At the PBE level, trigonal Cd2Ca2N [P-3m1] shows a net moment of 0.0 μB per atom.

At the r²SCAN level, tetragonal Ni9LaSi2 [I4_1/amd] shows a volume of 12 Å³ per atom.

According to PBEsol with the coupling to phonons, hexagonal Be2Rh3La [P6/mmm] has a Sommerfeld coefficient γ of 10.80 mJ/(mol K²).

At the a learned potential, harmonic, on a structure that the potential relaxed and DFT didn't level, tetragonal In4Au3La [P4/mmm] (element: La) shows a lowest optical phonon at Γ (negative if imaginary) by a learned potential of 37 cm⁻¹, a highest phonon at Γ without the LO shift by a learned potential of 169 cm⁻¹, a lowest phonon among the waves that double the cell (negative if imaginary) by a learned potential of 24 cm⁻¹, a most imaginary phonon (negative, or 0 if there is none) by a learned potential of 0 cm⁻¹, a top of the phonon spectrum by a learned potential of 187 cm⁻¹ and a mean phonon frequency by a learned potential of 102 cm⁻¹.

According to PBEsol, hexagonal Zr3P2Te [P6_3/mmc] (wavelength: 633, thickness: 10) has a least plasma energy over polarisations of 2.94 eV, a ratio of the second-greatest to the greatest of the three principal plasma energies of 0.76, a reflectance at 633 nm of 65 %, a plasmonic quality −ε1/ε2 at 633 nm of 0.73, a lightness L* of 78 and a redness a* of 7.

At the r²SCAN level, cubic RhCaRbH6 [F-43m] shows a computed band gap of 3.0 eV.

According to r2SCAN+rVV10, orthorhombic Bi3O4Br2 [Cmmm] has a volume of 18 Å³ per atom.

According to PBEsol, rhombohedral ordered Cd0.5Mg0.5S0.5Se0.5 [R3m] has a bulk modulus of 54 GPa.

According to SevenNet-l3i5 (machine-learned potential), trigonal ordered Sc0.5Al0.5N [P3m1] ((0001) biaxial strain, ε∥ = +2.4%, ε⊥ = 0) (remark: without LO-TO splitting) has a top optical phonon of 656 cm⁻¹.

At the HSE06 level, c-Si(001) surface (H-terminated 4.1 Å slab) shows a surface electron affinity of 3.2 eV.

At the r2SCAN+rVV10 level, imiterite (Ag2HgS2) [P21/c] shows a volume of 20 Å³ per atom. Experimentally, it has a volume of 20.34 Å³/atom (diffraction).

According to PBEsol, zinc-blende GaP [F-43m] ((001) biaxial strain, ε∥ = +1.6%, ε⊥ = 0) has a hole mass (harmonic mean over directions) of 0.191 m_e, an energy relative to the unstrained cell of 5.636 meV/atom and a mean in-plane stress, positive in tension of 2.907 GPa. In the lab, unstrained GaP (cubic, F-43m) shows a hole mass of 0.6 m_e.

According to r²SCAN, Ta2NbN3 [P-62m] has a density of 12.09 g/cm³, a cohesive energy of 7.48 eV/atom and a states at Fermi level of 0.10 per eV per atom.

At the PBEsol level, WC-type NbN (remark: doubtful) shows a Drude plasma energy (along c) of 1.403 eV. In experiments on NbN (Fm-3m), the plasma energy is 8.89 eV (film, Drude-Lorentz fit to a published dielectric function).

According to r²SCAN, monoclinic LiBPO4F [P2_1] has a density of 2.51 g/cm³.

According to HSE06 with spin-orbit coupling, 2H-NbLiS2 [P6_3/mmc] has a computed band gap of 1.1 eV.